Compound  Symmetry  System  Method  Result  observed
RhAuO2  P63/mmc  -  r2SCANh  theoretical minimum direct band gap 2.444 eV  -
NiFr2H4  I4/mmm  pressurized to 3 GPa  DD-RSH-CAM  theoretical minimum direct band gap 4.567 eV; median optical transition energy 11.90 eV  -
FeCrSr4O6  C2/m  -  DFT-HSE06  theoretical minimum direct band gap 1.807 eV; highest spin magnetic moment among all atomic sites 3.596 μB  -
RbAgZrF6  P312  -  PBE0+SOC  theoretical minimum direct band gap 6.093 eV  -
SrZrN2  I-42d  -  r2SCAN-L  theoretical minimum direct band gap 2.624 eV  -
Zr2HfS5Te  P1  +1% biaxial strain parallel to (001)  HSE06+D3  theoretical minimum direct band gap 1.921 eV; harmonic mean of the directional hole effective masses 0.405 m_0; energy relative to the unstrained structure 2.052 meV per atom; average in-plane normal stress (+ tensile, − compressive) 1.385 GPa  -
BeZn2STe2  P63mc  -3% biaxial strain in the (11-20) plane  DFT-PBEsol  theoretical minimum direct band gap 0.404 eV  -
ordered GeS0.5Se0.5  P21/c  -  GW (G0W0@r2SCAN)  theoretical minimum direct band gap 1.437 eV  GeS0.5Se0.5 (alloy, Pnma): smallest direct gap = 1.38 eV (polarised absorption and photoreflectance)
TeOCl4  I4/m  constrained to the WOCl4 lattice  DFT-HSE06  theoretical minimum direct band gap 2.279 eV  -
langasite-type Ca3Ga3Si2TaO14  -  -  DFT-HSE06  theoretical minimum direct band gap 5.985 eV  -
CdGaSbS  R3m  +1.5% biaxial strain in the (11-20) plane  DFT-HSE06  theoretical minimum direct band gap 0.664 eV  -
Hf3Ba4O10  I4/mmm  pressurized to 4 GPa  DFT-HSE06  theoretical minimum direct band gap 5.311 eV  -
MgBaAsF  P4/nmm  -  PBEsol+D3(BJ)  theoretical minimum direct band gap 1.493 eV  -
lithium fluorosulfate (LiSO3F)  C2/m  -  r2SCAN+rVV10  theoretical minimum direct band gap 6.833 eV  -
RbAlO2  I-42d  (110) surface, 11.9 Å film  DFT-HSE06  theoretical minimum direct band gap 4.359 eV  -
Cu2Cs2Cl2IBr  Amm2  -  DFT-PBEsol  theoretical minimum direct band gap 1.734 eV  -
Sc4SrBaO8  P1  -  DFT-HSE06  theoretical minimum direct band gap 5.327 eV  -
Cu2ZnGeTe4  I-4  -0.5% biaxial strain in the (001) plane  DFT-HSE06  theoretical minimum direct band gap 0.868 eV; energy relative to the unstrained structure 0.303 meV per atom; average in-plane normal stress (+ tensile, − compressive) -0.351 GPa  -
alpha-quartz silicon(IV) oxide  P3221  -1% biaxial strain parallel to (0001)  optB88-vdW  theoretical minimum direct band gap 6.202 eV  unstrained SiO2 (P42/mnm): optical gap = 8.75 eV (single crystal, 290 K, optical absorption threshold)
AlIn2Y2N5  R-3m  -  AM05  theoretical minimum direct band gap 1.663 eV  -
bismuth selenide bromide (BiSeBr)  P21/m  constrained to the BiTeBr lattice  GW (G0W0@PBE)  theoretical minimum direct band gap 2.537 eV  BiSeBr (Pnma): smallest direct gap = 1.54 eV (film, room-temperature photoluminescence peak)
germanium carbide (GeC)  P3m1  -  GW (G0W0@PBE)  theoretical minimum direct band gap 4.128 eV  -
trifluoroarsine (AsF3)  Cmcm  -  HSE06+D3  theoretical minimum direct band gap 5.797 eV  -
Ga6Sr4O12S  I-43m  -  DFT-r2SCAN  theoretical minimum direct band gap 3.050 eV  -
magnesium silicon nitride (MgSiN2)  P3m1  -  HSEsol  theoretical minimum direct band gap 2.925 eV  MgSiN2 (Pna21): smallest direct gap = 6.35 eV (film, optical transmittance)
Sc2SSe2  Immm  +3% biaxial strain parallel to (001)  DFT (LDA)  theoretical minimum direct band gap 1.141 eV  -
Al3InAs2P2  P3m1  -  DFT-HSE06  theoretical minimum direct band gap 2.274 eV  -
Sn3ZrSe8  P-3m1  -  HSE06+D3  theoretical minimum direct band gap 1.016 eV  -
HfCd2O4  C2/m  +2.25% biaxial strain in (001), no Poisson relaxation  DD-RSH-CAM  theoretical minimum direct band gap 4.153 eV  -
Ga2Zn2O5  R3m  -  DD-r2SCANH+SOC  theoretical minimum direct band gap 4.017 eV  -
cadmium difluoride (CdF2)  P42/mnm  (110)-oriented surface, thickness t = 14.5 Å  DFT-HSE06  theoretical minimum direct band gap 4.474 eV  bulk CdF2 (Fm-3m): smallest direct gap = 8.7 eV
ZnN6  P21/c  +1% biaxial strain parallel to (100)  HLE16  theoretical minimum direct band gap 4.185 eV  -